Within r2SCAN, Al$_{2}$SiS in I$\bar{4}$2d, tetragonal is found to have a lowest zone-center optical phonon frequency (negative if imaginary) of 128.6 cm⁻¹, a coefficient of linear expansion at 300 K averaged over the three principal axes of 4.805 ppm/K, a Grüneisen parameter at 300 K of 0.637, a Cp (300 K) of 84.76 J/(mol K) and an entropy at 298.15 K of 92.08 J/(mol K). As measured, Au2O3 (Fdd2) has a heat capacity of 114 J/(mol K) (298 K) and a standard entropy of 130.3 J/(mol K) (298 K). Au$_{2}$O$_{3}$ in Fdd2, orthorhombic was studied in r2SCAN, where its lowest zone-center optical phonon frequency (negative if imaginary) equals 90.32 cm⁻¹, its coefficient of linear expansion at 300 K averaged over the three principal axes equals 5.420 ppm/K, its Grüneisen parameter at 300 K equals 0.630, its Cp (300 K) equals 95.40 J/(mol K) and its entropy at 298.15 K equals 107.25 J/(mol K). Within r2SCAN, PtPdSi in F$\bar{4}$3m, cubic is found to have a lowest zone-center optical phonon frequency (negative if imaginary) of 178.8 cm⁻¹, a coefficient of linear expansion at 300 K averaged over the three principal axes of 8.833 ppm/K, a Grüneisen parameter at 300 K of 2.146, a Cp (300 K) of 70.59 J/(mol K) and an entropy at 298.15 K of 94.62 J/(mol K). AlB in R$\bar{3}$m, rhombohedral was studied in PET-OMAD-S (machine-learned potential), where its lowest zone-center optical phonon frequency (negative if imaginary) equals 159.0 cm⁻¹, its coefficient of linear expansion at 300 K averaged over the three principal axes equals 11.72 ppm/K, its in-plane (⊥ c) coefficient of linear thermal expansion at 300 K equals 7.771 ppm/K, its linear expansion coefficient α$_{∥c}$ at 300 K equals 19.61 ppm/K, its Grüneisen parameter at 300 K equals 1.638 and its Cp (300 K) equals 37.14 J/(mol K). Within PBEsol, AuAs in Cmcm, orthorhombic is found to have a lowest zone-center optical phonon frequency (negative if imaginary) of 61.68 cm⁻¹, a coefficient of linear expansion at 300 K averaged over the three principal axes of 14.08 ppm/K, a Grüneisen parameter at 300 K of 1.855, a Cp (300 K) of 50.04 J/(mol K) and an entropy at 298.15 K of 86.68 J/(mol K). Within PBEsol, HfTiO$_{4}$ in P2/c, monoclinic is found to have a lowest zone-center optical phonon frequency (negative if imaginary) of 107.3 cm⁻¹, a coefficient of linear expansion at 300 K averaged over the three principal axes of 2.353 ppm/K, a Grüneisen parameter at 300 K of 0.532, a Cp (300 K) of 113.16 J/(mol K) and an entropy at 298.15 K of 112.68 J/(mol K). BeCd$_{2}$S$_{2}$Se in Imm2, orthorhombic was studied in r2SCAN, where its lowest zone-center optical phonon frequency (negative if imaginary) equals 45.33 cm⁻¹, its coefficient of linear expansion at 300 K averaged over the three principal axes equals 5.182 ppm/K, its Grüneisen parameter at 300 K equals 0.617, its Cp (300 K) equals 134.76 J/(mol K) and its entropy at 298.15 K equals 192.42 J/(mol K). Within PBEsol, IrAl2 in Immm is found to have a lowest zone-center optical phonon frequency (negative if imaginary) of 173.6 cm⁻¹, a coefficient of linear expansion at 300 K averaged over the three principal axes of 8.653 ppm/K, a Grüneisen parameter at 300 K of 1.913, a Cp (300 K) of 67.44 J/(mol K) and an entropy at 298.15 K of 80.94 J/(mol K). Within PET-OMAD-S (machine-learned potential), SrMg$_{4}$Ge$_{3}$ in P4/mmm, tetragonal is found to have a lowest zone-center optical phonon frequency (negative if imaginary) of 54.24 cm⁻¹, a coefficient of linear expansion at 300 K averaged over the three principal axes of 18.83 ppm/K, a Grüneisen parameter at 300 K of 1.525, a Cp (300 K) of 192.40 J/(mol K) and an entropy at 298.15 K of 271.04 J/(mol K). Within PBEsol, Lu$_{2}$SbTe in P4/mmm, tetragonal is found to have a lowest zone-center optical phonon frequency (negative if imaginary) of 32.75 cm⁻¹, a coefficient of linear expansion at 300 K averaged over the three principal axes of 11.88 ppm/K, an in-plane (⊥ c) coefficient of linear thermal expansion at 300 K of 12.25 ppm/K, a linear expansion coefficient α$_{∥c}$ at 300 K of 11.12 ppm/K, a Grüneisen parameter at 300 K of 1.669 and a Cp (300 K) of 100.08 J/(mol K). As measured, La2O3 (P-3m1) has a linear thermal expansion coefficient of 11.9 10⁻⁶/K (hexagonal) and a heat capacity of 108.8 J/(mol K) (298.15 K, evaluated compilation). A-type La$_{2}$O$_{3}$ was studied in PBEsol, where its lowest zone-center optical phonon frequency (negative if imaginary) equals 103.9 cm⁻¹, its coefficient of linear expansion at 300 K averaged over the three principal axes equals 12.62 ppm/K, its in-plane (⊥ c) coefficient of linear thermal expansion at 300 K equals 10.46 ppm/K, its linear expansion coefficient α$_{∥c}$ at 300 K equals 16.92 ppm/K, its Grüneisen parameter at 300 K equals 1.983 and its Cp (300 K) equals 110.15 J/(mol K). Measurements on Au (Fm-3m) find a linear thermal expansion coefficient of 14.2 10⁻⁶/K (298 K, CRC Handbook value), a Grüneisen parameter of 2.9 (300 K, nominal value), a heat capacity of 25.4 J/(mol K) (298.15 K, evaluated compilation) and a standard entropy of 11.32 cal/(mol K) (298.16 K, calorimetry). Au in R-3m was studied in PBEsol, where its lowest zone-center optical phonon frequency (negative if imaginary) equals 35.42 cm⁻¹, its coefficient of linear expansion at 300 K averaged over the three principal axes equals 14.72 ppm/K, its Grüneisen parameter at 300 K equals 3.180, its Cp (300 K) equals 25.78 J/(mol K) and its entropy at 298.15 K equals 48.10 J/(mol K). MgCdO$_{2}$ in I$\bar{4}$2d, tetragonal was studied in PBEsol, where its lowest zone-center optical phonon frequency (negative if imaginary) equals 96.31 cm⁻¹, its coefficient of linear expansion at 300 K averaged over the three principal axes equals 3.359 ppm/K, its Grüneisen parameter at 300 K equals 0.479, its Cp (300 K) equals 79.36 J/(mol K) and its entropy at 298.15 K equals 89.04 J/(mol K). Within PET-OMAD-S (machine-learned potential), BeCd3Te4 in I-42m is found to have a lowest zone-center optical phonon frequency (negative if imaginary) of 42.52 cm⁻¹, a coefficient of linear expansion at 300 K averaged over the three principal axes of 11.36 ppm/K, a Grüneisen parameter at 300 K of 1.164, a Cp (300 K) of 190.56 J/(mol K) and an entropy at 298.15 K of 337.28 J/(mol K). SnSi$_{5}$ in Imm2, orthorhombic was studied in r2SCAN, where its lowest zone-center optical phonon frequency (negative if imaginary) equals 99.57 cm⁻¹, its coefficient of linear expansion at 300 K averaged over the three principal axes equals 3.423 ppm/K, its Grüneisen parameter at 300 K equals 0.562, its Cp (300 K) equals 124.20 J/(mol K) and its entropy at 298.15 K equals 134.88 J/(mol K). Measurements on Ag2Se (P212121) find a heat capacity of 83.68 J/(mol K) (298 K). Measurements on Ag2Se (orthorhombic, P212121) find a linear thermal expansion coefficient of 31.8 10⁻⁶/K (295 to 373 K, average over axes, X-ray diffraction). Measurements on Ag2Se (α, P212121) find a standard entropy of 153.1 J/(mol K) (298 K, second law, from vapour pressures at 1070-1170 K, Knudsen effusion mass spectrometry). Within r2SCAN, Ag2Se in Pnma is found to have a lowest zone-center optical phonon frequency (negative if imaginary) of 29.81 cm⁻¹, a coefficient of linear expansion at 300 K averaged over the three principal axes of 25.62 ppm/K, a Grüneisen parameter at 300 K of 2.440, a Cp (300 K) of 77.55 J/(mol K) and an entropy at 298.15 K of 146.37 J/(mol K). Within PET-OMAD-S (machine-learned potential), HfPtSi in F$\bar{4}$3m, cubic is found to have a lowest zone-center optical phonon frequency (negative if imaginary) of 180.9 cm⁻¹, a coefficient of linear expansion at 300 K averaged over the three principal axes of 7.495 ppm/K, a Grüneisen parameter at 300 K of 1.750, a Cp (300 K) of 70.08 J/(mol K) and an entropy at 298.15 K of 95.73 J/(mol K). Within PET-OMAD-S (machine-learned potential), CaHgO$_{2}$ in R$\bar{3}$m, rhombohedral is found to have a lowest zone-center optical phonon frequency (negative if imaginary) of 120.8 cm⁻¹, a coefficient of linear expansion at 300 K averaged over the three principal axes of 8.658 ppm/K, an in-plane (⊥ c) coefficient of linear thermal expansion at 300 K of 11.46 ppm/K, a linear expansion coefficient α$_{∥c}$ at 300 K of 3.060 ppm/K, a Grüneisen parameter at 300 K of 0.848 and a Cp (300 K) of 84.08 J/(mol K). Within PET-OMAD-S (machine-learned potential), Ta$_{3}$Ru in Pm$\bar{3}$n, cubic is found to have a lowest zone-center optical phonon frequency (negative if imaginary) of 98.22 cm⁻¹, a coefficient of linear expansion at 300 K averaged over the three principal axes of 5.452 ppm/K, a Grüneisen parameter at 300 K of 1.518, a Cp (300 K) of 96.60 J/(mol K) and an entropy at 298.15 K of 146.64 J/(mol K). Ti$_{3}$CN$_{2}$ in I4/mmm, tetragonal was studied in r2SCAN, where its lowest zone-center optical phonon frequency (negative if imaginary) equals 239.1 cm⁻¹, its coefficient of linear expansion at 300 K averaged over the three principal axes equals 6.375 ppm/K, its Grüneisen parameter at 300 K equals 1.759, its Cp (300 K) equals 109.50 J/(mol K) and its entropy at 298.15 K equals 85.92 J/(mol K). Ba$_{2}$HfTaO$_{6}$ in Fm$\bar{3}$m, cubic was studied in PBEsol, where its lowest zone-center optical phonon frequency (negative if imaginary) equals 109.4 cm⁻¹, its coefficient of linear expansion at 300 K averaged over the three principal axes equals 6.222 ppm/K, its Grüneisen parameter at 300 K equals 1.393, its Cp (300 K) equals 208.6 J/(mol K) and its entropy at 298.15 K equals 241.9 J/(mol K). When IrO2 (P42/mnm) is measured, the linear thermal expansion coefficient is 3.8 10⁻⁶/K (in the basal plane, 300 K) and the heat capacity is 57.3 J/(mol K) (298 K). When IrO2 (tetragonal, P42/mnm) is measured, the standard entropy is 51 J/(mol K) (298 K). Within r2SCAN, IrO2 in Pa-3 is found to have a lowest zone-center optical phonon frequency (negative if imaginary) of 184.5 cm⁻¹, a coefficient of linear expansion at 300 K averaged over the three principal axes of 3.912 ppm/K, a Grüneisen parameter at 300 K of 1.269, a Cp (300 K) of 53.64 J/(mol K) and an entropy at 298.15 K of 46.11 J/(mol K). Ca$_{2}$PdAu in Fm$\bar{3}$m, cubic was studied in r2SCAN, where its lowest zone-center optical phonon frequency (negative if imaginary) equals 54.83 cm⁻¹, its coefficient of linear expansion at 300 K averaged over the three principal axes equals 20.09 ppm/K, its Grüneisen parameter at 300 K equals 1.941, its Cp (300 K) equals 101.36 J/(mol K) and its entropy at 298.15 K equals 181.60 J/(mol K). Within PET-OMAD-S (machine-learned potential), CuBS$_{2}$ in P2$_{1}$, monoclinic is found to have a lowest zone-center optical phonon frequency (negative if imaginary) of 93.83 cm⁻¹, a coefficient of linear expansion at 300 K averaged over the three principal axes of 15.02 ppm/K, a Grüneisen parameter at 300 K of 1.429, a Cp (300 K) of 80.64 J/(mol K) and an entropy at 298.15 K of 91.60 J/(mol K).